Values from experiment

Rb2SiF6 (Fm-3m, Z = 4, single crystal, 100 K, single-crystal X-ray diffraction) by measurement -> unit-cell volume 591 Å³
UMn2Ge2 (ThCr2Si2-type tetragonal, I4/mmm, 10 atoms per cell, powder, 300 K, X-ray diffraction) by measurement -> unit-cell volume 172.3 Å³
K2SnCl6 (P4/mnc, 18 atoms per cell, diffraction) by measurement -> unit-cell volume 497 Å³
C4H9O3N (P212121, 68 atoms per cell, 100 K, diffraction) by measurement -> unit-cell volume 570.2 Å³
Ho2CdS4 (Fd-3m, Z = 8, X-ray powder diffraction) by measurement -> unit-cell volume 1389 Å³
Mn2Tb (C15 Cu2Mg type, Fd-3m, Z = 8) by measurement -> unit-cell volume 442.5 Å³